First-principles data

ScMn3C2 (Amm2) by DFT-r2SCAN → resistivity times mean free path along worst axis 22.6 ×10⁻¹⁶ Ω m², spin polarisation of current -18 %
NbNiB2 (Pnma) by DFT-r2SCAN → bulk modulus 286 GPa
AgTiTeO6 (C2/c) by r2SCAN shifted to the HSE06 gap → refractive index at long wavelengths 2.39, electronic permittivity 5.73, refractive index at 589 nm 3.19, birefringence at long wavelengths 0.292, birefringence at 589 nm 1.356, onset of direct absorption at 1 per μm 2.04 eV
Sr2Zn15In2 (R-3m) by DFT-r2SCAN → interband ε2 (0.5 eV) 117, interband ε2 (0.75 eV) 75, interband ε2 (1 eV) 63, interband ε2 (1.25 eV) 54, interband ε2 (1.5 eV) 49, interband ε2 (2 eV) 38
KSn2(PO4)3 (R-3c) by DFT-r2SCAN → elastic constant (C11) 191 GPa, elastic constant (C12) 96.3 GPa, elastic constant (C13) 104 GPa, elastic constant (C33) 185 GPa, elastic constant (C44) 65.9 GPa, elastic constant (C14) -17.6 GPa
Hf2Nb2Fe4Ge3Si4 (I4/mmm), u: 7.1, double counting: fixed, kelvin: 600 by PBEsol+DMFT at 600 K with U = 7.1 eV and a fixed double counting, paramagnetic → paramagnet's gap by DMFT 0.0 eV, mass enhancement by DMFT 1.66, electronic heat capacity coefficient γ by DMFT, per formula unit 50.7 mJ/(mol K²), paramagnet's largest lasting local moment along one axis by DMFT 0.62 μB, largest instantaneous local moment along one axis by DMFT 1.79 μB
rock-salt radium oxide by DFT-r2SCAN → energy of formation -2.53 eV per atom
PtTaN2 (P6_3/mmc) by DFT-r2SCAN → density 13.18 g/cm³, energy above competing phases 287 meV/atom, cohesive energy 6.39 eV/atom, states at Fermi level 0.19 per eV per atom
MAB phase Mo2AlB2 by DFT-r2SCAN → volume 11.1 Å³ per atom
HfTaNbC2 (Imm2), +1% biaxial strain parallel to (001) by DFT-PBEsol → lowest optical phonon at the zone centre (negative if imaginary) 122.8 cm⁻¹
BiMnO3 (bismuth manganite) (C2/c) by DFT-HSE06 → theoretical band gap 0.37 eV [observed: band gap = 0.9 eV (monoclinic distorted perovskite, powder, soft X-ray emission and absorption)]
ScTiP (P4/nmm) by DFT-r2SCAN → resistivity at 300 K 41.9 μΩ cm
K2CdO2 (Pbcn) by DFT-r2SCAN → isochoric specific heat at 298 K 0.507 J/(g K)
Bi(HSeO3)(SeO3) (Cc), S_O defect, 4a (0.24, 0.23, 0.13) by r2SCAN+rVV10 with HSE06 band edges (remark: further charges may be stable) → transition level above valence band (+1/0) 0.85 eV, transition level below conduction band (+1/0) 4.03 eV
Sc2Zr3Ru2 (C2/m), 99Ru Mössbauer spectrum by DFT-r2SCAN → isomer shift against Ru metal (Ru) 0.23 mm/s, quadrupole coupling (Ru) -0.33 mm/s, field gradient Vzz (Ru) -4.22 ×10²¹ V/m², field gradient's asymmetry (Ru) 0.67
CaYAuTe3 (P2_1/m) by r2SCAN+rVV10 → elastic constant (C46) 1.6 GPa
VMnCoAl (P4mm) by DFT-r2SCAN → site moments (V) 0.26 μB, site moments (Mn) -0.73 μB, site moments (Co) 0.79 μB
(ZrO2)0.693(Al2O3)0.235(Ta2O5)0.072 glass by r2SCAN+rVV10 (remark: a learned potential made the glass) → mean Born charge (Al) 3.02 e, mean Born charge (O) -2.34 e, mean Born charge (Ta) 5.70 e, mean Born charge (Zr) 5.03 e
LaSn2Bi (P4/mmm) by r2SCAN+rVV10 → states at the Fermi level 0.58 per eV per atom
PtPd6Ag (P4/mmm) by EAM (force field) → volume 14.9 Å³ per atom
Cr2TiNbHf2N6 (C2) by BEEF-vdW (remark: doubtful: it includes the strain energy of another functional's geometry) → energy of formation -1.12 eV per atom
SrMgAg2Al (I-4m2) by DFT-r2SCAN → interband ε2 (3 eV) 5.4, interband ε2 (5 eV) 3.2
CaSn(BO3)2 (R-3), O vacancy, in the growth that favours it most by r2SCAN with HSE06 band edges (remark: further charges may be stable) → formation energy with Fermi level at valence band top (charge +2) -3.56 eV, formation energy with Fermi level at valence band top (charge +1) -0.34 eV, formation energy with Fermi level at valence band top (charge 0) 2.64 eV
HfTi2Pd9 (P4/mmm) by DFT-r2SCAN → volume 15.1 Å³ per atom
Ca3Sn5GeP6 (Cm) by rev-vdW-DF2 → density of states within about 0.4 eV of the Fermi level 0.124 states/eV per atom, energy of mixing from CaGe2P2 and CaSn2P2 in the R-3m structure 4.215 meV/atom
PbZrO3 (PZO) (I4/mcm) by DFT-r2SCAN → density 8.14 g/cm³ [observed: PbZrO3 (Pbam): density = 8.3 g/cm³]
AlAs0.9375Sb0.0625/GaP0.375Sb0.625 on GaAs(001) by HSE06 with spin–orbit coupling → electron barrier from the first layer into the second 0.216 eV, hole barrier from the first layer into the second -1.075 eV, theoretical first layer's gap 1.778 eV, theoretical second layer's gap 0.919 eV
(001) Zr2Sb2H surface (P-4m2) by DFT-r2SCAN → work function 4.53 eV
Fe4Ir3Al (P2_1/m) by DFT-r2SCAN → energy of formation -0.33 eV per atom
BaSrTeSe (R3m) by r2SCAN+rVV10 → mean electron mass 0.39 electron masses
C14H12Cl2Te2 (C2/c) by r2SCAN+rVV10 → distance to the next valence band 0.15 eV
y-yttrium pyrosilicate, As_Si defect, at (0.71, 0.25, 0.13) on a 2e lattice site by r2SCAN with HSE06 band edges → transition level above valence band (+1/-1) 3.45 eV, transition level below conduction band (+1/-1) 3.62 eV